First-principles data

formula	space group	system	theory	remark	result	lab value
Ac3SbSe2	P63/mmc	-	r2SCAN+rVV10	-	volume 33.8 Å³/atom	-
NaNO3	R3m	-	DFT (r2SCAN)	-	high-frequency dielectric constant 2.27; frequency of the lowest Γ-point optical mode -94 cm⁻¹; ω_max(Γ) with LO–TO splitting 1493 cm⁻¹	-
LaPS	Pnma	-	DFT (r2SCAN)	without LO-TO splitting	highest Γ-point phonon frequency 443 cm⁻¹	-
PaO2(IO3)	Pna21	-	hybrid DFT (HSE06)	-	calculated bandgap 4.90 eV	-
KPH2S4	P21	-	r2SCAN+rVV10	-	formation energy -0.53 eV/atom	-
Li2BaGeSe4	I-42m	-	hybrid DFT (HSE06)	-	calculated Eg (direct) 2.27 eV	band gap = 2.4 eV (powder)
Ga4TeSe3	P3m1	substitutional Cl on the Te site, 1 in every 4 substituted	PBE+D3(BJ)	-	cell length a 3.834 Å; lattice constant c 16.07 Å; average distance from the dopant site to its 3 nearest neighbors 2.566 Å; relative change in mean atomic volume -1.174 %	-
Zr3C	P63/mmc	-	DFT (r2SCAN)	-	magnetic moment per atom 0.00 μ_B/atom	-
Ca5Zn3	I4/mcm	-	r2SCAN+rVV10	-	ρ 2.84 g/cm^3; decomposition energy (negative if stable) 0 meV atom⁻¹; atomization energy per atom 2.19 eV/atom; density of states at the Fermi energy 0.93 per eV per atom	-
MgZrN2	I-42d	-	DFT (r2SCAN)	-	volume 14.3 Å³/atom	-
TbNbC2	R-3m	-	DFT (r2SCAN)	-	ρ 8.57 g/cm^3; decomposition energy (negative if stable) 26 meV atom⁻¹; density of states at the Fermi energy 0.16 per eV per atom	-
KNiCoTe2	I-4m2	double counting: fixed, kelvin: 600	PBEsol+DMFT at 600 K with a fixed double counting, paramagnetic	-	Eg (DMFT, paramagnetic) 0.0 eV; effective mass enhancement from dynamical mean-field theory 2.2; linear specific-heat coefficient γ (DMFT, per f.u.) 29.8 mJ/(mol K²); largest long-lived local moment along one axis in paramagnetic DMFT 1.1 μ_B; largest instantaneous local magnetic moment along one axis from DMFT 1.68 μ_B	-
wurtzite ZnO	P63mc	-	GW (G0W0@PBE)	-	calculated bandgap 1.89 eV	band gap = 3.37 eV (wurtzite)
Ba3Pb5S8	R3m	-	DFT (r2SCAN)	-	r2SCAN-calculated ε_inf 7.52	-
NaAu4Hg2	R-3m	-	DFT (PBE)	-	formation energy -0.13 eV/atom	-
c-BN	-	ε_biax = +3% in the (001) plane, all other strains zero	DFT (r2SCAN)	-	calculated minimum vertical band gap 8.964 eV	BN (hexagonal (layered), P63/mmc): smallest direct gap = 6.42 eV (film, 300 K, photocurrent excitation spectroscopy)
SrTi2O4	Cmcm	-	DFT (r2SCAN)	-	ρ 5.14 g/cm^3; atomization energy per atom 6.37 eV/atom	-
BaMo3S3	P63/m	-	DFT (r2SCAN)	-	volume 20.7 Å³/atom	-
ScTi5Cl12	P1	-	r2SCAN+U+rVV10	the magnetic order is undecided	magnetic moment per atom 0.06 μ_B/atom	-
Rb2AgIrCl6	Fm-3m	-	HSE06, on r2SCAN+rVV10's cells	-	HSE06 gap pressure coefficient ∂Eg/∂p 12.2 meV per GPa	-
LaRuRhP2	P4/nmm	-	DFT (r2SCAN)	the magnetic order is undecided	magnetic moment per atom 0.05 μ_B/atom	-
ilmenite-type CuVO3	R-3	gap: HSE06, wavelength: 589, thickness: 500	r2SCAN with independent particles and HSE06's gap, where absorption reaches 1 per μm	by direct transitions alone, 0.03 eV above the indirect gap	absorption onset (α = 1 μm⁻¹) 1.49 eV	-
cubic Na3SbSe4	-	biaxial ε∥ = +1.5%, (001) plane	HSE06@PBE	-	calculated minimum vertical band gap 2.002 eV	-
Tl2PdBr2Cl2	Cmmm	-	a relaxation time of 10 fs in r2SCAN with spin-orbit coupling	-	(S²σ)_max for electron doping (CRTA, τ = 10 fs, T = 600 K) 16.0 μW/(cm K²); peak thermoelectric power factor (PF) for holes at 600 K with a constant relaxation time of 10 fs 7.8 μW/(cm K²)	-
Rb6PtS2	Immm	-	r2SCAN+rVV10	-	ρ 3.71 g/cm^3; atomization energy per atom 2.72 eV/atom	-
RbCaI3	Pnma	-	DFT (r2SCAN)	-	formation energy -1.83 eV/atom	-
antifluorite Na2Te	-	-	the Bethe-Salpeter equation (on r2SCAN's bands)	-	lowest singlet exciton binding energy from the Bethe–Salpeter equation 0.260 eV; energy separation from S1 to the first bright excitonic state 0.000 meV; energy difference ΔE between the first non-dark singlet state and the lowest singlet state 0.000 meV; total oscillator strength of the lowest bright exciton 2.36 per nm³; oscillator strength of the first bright exciton along its strongest polarization direction 2.4 per nm³	-
Y4SeS3	Pm-3m	-	DFT (LDA)	-	vL (polycrystal) 5.584 km/s; transverse sound velocity vt of the polycrystalline aggregate 2.922 km/s; Debye temperature from elastic constants 355.1 K	-
EuB2O2S2	C2/c	-	DFT (r2SCAN)	-	formation energy -1.98 eV/atom	-
Ba3NiO4	R-3c	-	r2SCAN+U	-	volume 18.4 Å³/atom	-
Zr6PdSb2	P-62m	-	anisotropic Eliashberg theory in PBEsol	-	critical temperature within the anisotropic Migdal–Eliashberg formalism 0.2 K	-
Rb3LuI6	C2	-	r2SCAN+rVV10	-	magnetic moment per atom 0.00 μ_B/atom	-